First-principles data

HSE06 predicts that CaCu2SiS4 (I-42m) has an optical permittivity ε_opt of 5.50, an optical refractive index of 2.35, a refractive index anisotropy (Δn) of 0.072, an electronic zero-frequency reflectivity R(0) of 0.162 and an α_el of 22.4 Å³ per formula unit.

r²SCAN+U+rVV10 and HSE06 predicts that monoclinic WF5 (C2/c) has an optical permittivity ε_opt of 2.39, an ionic dielectric constant ε_ion of 3.11, an optical refractive index of 1.55, a refractive index anisotropy (Δn) of 0.110, an electronic zero-frequency reflectivity R(0) of 0.046 and an α_el of 6.21 Å³ per formula unit.

HSE06 predicts that monoclinic SrCuCrS3 (P21/m) has an optical permittivity ε_opt of 6.92, an optical refractive index of 2.63, a refractive index anisotropy (Δn) of 0.374, an electronic zero-frequency reflectivity R(0) of 0.202 and an α_el of 18.2 Å³ per formula unit.

r²SCAN and r²SCAN+rVV10 predicts that orthorhombic CsDyZnSe3 (Cmcm) has an optical permittivity ε_opt of 5.08, an ionic dielectric constant ε_ion of 5.40, an optical refractive index of 2.25, a refractive index anisotropy (Δn) of 0.310, an electronic zero-frequency reflectivity R(0) of 0.148 and an α_el of 24.3 Å³ per formula unit.

HSE06 predicts that triclinic MgS2O7 (P-1) has an optical permittivity ε_opt of 2.20, an optical refractive index of 1.48, a refractive index anisotropy (Δn) of 0.036, an electronic zero-frequency reflectivity R(0) of 0.038 and an α_el of 9.19 Å³ per formula unit.

HSE06 gives tetragonal LiCa2C3H (P4/mbm) an optical permittivity ε_opt of 5.98, an optical refractive index of 2.45, a refractive index anisotropy (Δn) of 0.257, an electronic zero-frequency reflectivity R(0) of 0.176 and an α_el of 12.9 Å³ per formula unit.

As measured, MnS (Fm-3m) has an electronic permittivity of 6.8 (powder, analysis of reststrahlen reflectance) and a refractive index of 2.7 (at 589 nm, 6-coordinate polymorph). HSE06 predicts that beta-MnS (F-43m) has an optical permittivity ε_opt of 5.08, an optical refractive index of 2.25, a refractive index anisotropy (Δn) of 0.000, an electronic zero-frequency reflectivity R(0) of 0.148 and an α_el of 5.85 Å³ per formula unit.

HSE06 gives tetragonal Ba3Er2O5Cl2 (I4/mmm) an optical permittivity ε_opt of 3.49, an optical refractive index of 1.87, a refractive index anisotropy (Δn) of 0.012, an electronic zero-frequency reflectivity R(0) of 0.091 and an α_el of 25.8 Å³ per formula unit.

r²SCAN gives tetragonal Ti2GeO6 (P42/mnm) (remark: has imaginary modes) an optical permittivity ε_opt of 5.96, an optical refractive index of 2.44, a refractive index anisotropy (Δn) of 0.194, an electronic zero-frequency reflectivity R(0) of 0.175, an α_el of 13.5 Å³ per formula unit and a maximum polar-mode LO frequency ω_LO of 798 cm^-1.

HSE06 predicts that orthorhombic MgInTiS4 (Imma) has an optical permittivity ε_opt of 6.00, an optical refractive index of 2.45, a refractive index anisotropy (Δn) of 0.107, an electronic zero-frequency reflectivity R(0) of 0.177 and an α_el of 22.3 Å³ per formula unit.

HSE06 predicts that cubic Hg2Ta2O7 (Fd-3m) has an optical permittivity ε_opt of 5.44, a wavenumber of the lowest optical phonon at the Γ point of 43 cm^-1 and a top of the phonon spectrum at Γ with the LO–TO correction applied of 917 cm^-1.

When KMgH9C2O10 (P-1) is measured, the refractive index is 1.43 (triclinic, at 589 nm, least principal value). HSE06 predicts that Engel's salt (KMgH9C2O10) has an optical permittivity ε_opt of 2.24, an optical refractive index of 1.50, a refractive index anisotropy (Δn) of 0.124, an electronic zero-frequency reflectivity R(0) of 0.040 and an α_el of 14.6 Å³ per formula unit.

HSE06 predicts that trigonal SrInAlF6 (P312) has an optical permittivity ε_opt of 2.24, an optical refractive index of 1.50, a refractive index anisotropy (Δn) of 0.017, an electronic zero-frequency reflectivity R(0) of 0.040 and an α_el of 11.1 Å³ per formula unit.

As measured, SiO2 (amorphous) has a refractive index of 1.458 (fibre core). As measured, SiO2 (quartz, P3121) has a size of the birefringence of 0.009 (approximate value). As measured, SiO2 (α-quartz, P3121) has an electronic permittivity of 2.4. HSE06 predicts that hexagonal SiO2 (P6322) has an optical permittivity ε_opt of 2.06, an optical refractive index of 1.44, a refractive index anisotropy (Δn) of 0.004, an electronic zero-frequency reflectivity R(0) of 0.032 and an α_el of 2.93 Å³ per formula unit.

r²SCAN+U and HSE06 predicts that monoclinic ScInCrF6 (C2) has an optical permittivity ε_opt of 2.43, an ionic dielectric constant ε_ion of 8.17, an optical refractive index of 1.56, a refractive index anisotropy (Δn) of 0.014, an electronic zero-frequency reflectivity R(0) of 0.048 and an α_el of 12.3 Å³ per formula unit.

Experiment gives Mg2MnO2(BO3) (Pbam) a refractive index of 1.99 (fredrikssonite, at 589 nm, greatest principal value). r²SCAN+U and HSE06 gives Mg2MnO2(BO3) (Pbam) an optical permittivity ε_opt of 3.45, an ionic dielectric constant ε_ion of 5.44, an optical refractive index of 1.86, a refractive index anisotropy (Δn) of 0.192, an electronic zero-frequency reflectivity R(0) of 0.090 and an α_el of 9.16 Å³ per formula unit.

HSE06 gives GaAlTe3 (Cc) an optical permittivity ε_opt of 8.18, an optical refractive index of 2.86, a refractive index anisotropy (Δn) of 0.099, an electronic zero-frequency reflectivity R(0) of 0.232 and an α_el of 26.5 Å³ per formula unit.

HSE06 predicts that cubic AuGaCr4S8 (F-43m) has an optical permittivity ε_opt of 8.68, an optical refractive index of 2.95, a refractive index anisotropy (Δn) of 0.000, an electronic zero-frequency reflectivity R(0) of 0.243 and an α_el of 43.8 Å³ per formula unit.

HSE06 gives orthorhombic Y2CrVO8 (F222) an optical permittivity ε_opt of 3.89, an optical refractive index of 1.97, a refractive index anisotropy (Δn) of 0.206, an electronic zero-frequency reflectivity R(0) of 0.107 and an α_el of 18.6 Å³ per formula unit.

HSE06 gives orthorhombic Sr2TaO3N (Cmcm) an optical permittivity ε_opt of 4.69, an optical refractive index of 2.17, a refractive index anisotropy (Δn) of 0.350, an electronic zero-frequency reflectivity R(0) of 0.136 and an α_el of 13.6 Å³ per formula unit.

HSE06 predicts that perovskite KVF3 (Pm-3m) has an optical permittivity ε_opt of 2.23, an optical refractive index of 1.49, a refractive index anisotropy (Δn) of 0.000, an electronic zero-frequency reflectivity R(0) of 0.039 and an α_el of 4.93 Å³ per formula unit.

HSE06 predicts that orthorhombic Ca4Ti3O10 (Pbca) has an optical permittivity ε_opt of 4.59, an optical refractive index of 2.14, a refractive index anisotropy (Δn) of 0.018, an electronic zero-frequency reflectivity R(0) of 0.132 and an α_el of 25.8 Å³ per formula unit.

HSE06 gives LiVSi2O6 clinopyroxene (C2/c) an optical permittivity ε_opt of 3.09, an optical refractive index of 1.76, a refractive index anisotropy (Δn) of 0.056, an electronic zero-frequency reflectivity R(0) of 0.076 and an α_el of 10.2 Å³ per formula unit.

r²SCAN predicts that MgHgS2 (P3m1) has an optical permittivity ε_opt of 5.72, an ionic dielectric constant ε_ion of 5.68, an optical refractive index of 2.39, a refractive index anisotropy (Δn) of 0.087, an electronic zero-frequency reflectivity R(0) of 0.168 and an α_el of 14.2 Å³ per formula unit.

r²SCAN and r²SCAN+rVV10 predicts that rhombohedral CaMgP2Se6 (R3) has an optical permittivity ε_opt of 5.72, an ionic dielectric constant ε_ion of 2.32, an optical refractive index of 2.39, a refractive index anisotropy (Δn) of 0.373, an electronic zero-frequency reflectivity R(0) of 0.168 and an α_el of 37.1 Å³ per formula unit.

HSE06 gives trigonal LaRhSbO6 (P312) an optical permittivity ε_opt of 4.55, an optical refractive index of 2.13, a refractive index anisotropy (Δn) of 0.235, an electronic zero-frequency reflectivity R(0) of 0.131 and an α_el of 16.1 Å³ per formula unit.

HSE06 gives cubic Ba2PdHfO6 (Fm-3m) an optical permittivity ε_opt of 5.68, an optical refractive index of 2.38, a refractive index anisotropy (Δn) of 0.000, an electronic zero-frequency reflectivity R(0) of 0.167 and an α_el of 19.8 Å³ per formula unit.

PBE0 predicts that Lu4Hf3O12 (P-1) has an optical permittivity ε_opt of 3.91, a wavenumber of the lowest optical phonon at the Γ point of 69 cm^-1 and a top of the phonon spectrum at Γ with the LO–TO correction applied of 747 cm^-1.

HSE06 predicts that Hg4OF6 (P63mc) has an optical permittivity ε_opt of 3.57, an optical refractive index of 1.89, a refractive index anisotropy (Δn) of 0.020, an electronic zero-frequency reflectivity R(0) of 0.095 and an α_el of 17.4 Å³ per formula unit.

r²SCAN+U+rVV10 and HSE06 predicts that CdCl2-type NiCl2 (R-3m) has an optical permittivity ε_opt of 3.58, an ionic dielectric constant ε_ion of 1.75, an optical refractive index of 1.89, a refractive index anisotropy (Δn) of 0.225, an electronic zero-frequency reflectivity R(0) of 0.095 and an α_el of 6.60 Å³ per formula unit.

In the lab, Mg2Ge (Fm-3m) shows an electronic permittivity of 13.9. HSE06 predicts that antifluorite Mg2Ge (Fm-3m) (on the r2SCAN structure) (remark: on the structure from r²SCAN) has an optical permittivity ε_opt of 13.4.

r²SCAN and HSE06 predicts that tetragonal CaAgF4 (I4/mcm) has an optical permittivity ε_opt of 2.61, an ionic dielectric constant ε_ion of 4.32, an optical refractive index of 1.62, a refractive index anisotropy (Δn) of 0.078, an electronic zero-frequency reflectivity R(0) of 0.056 and an α_el of 6.85 Å³ per formula unit.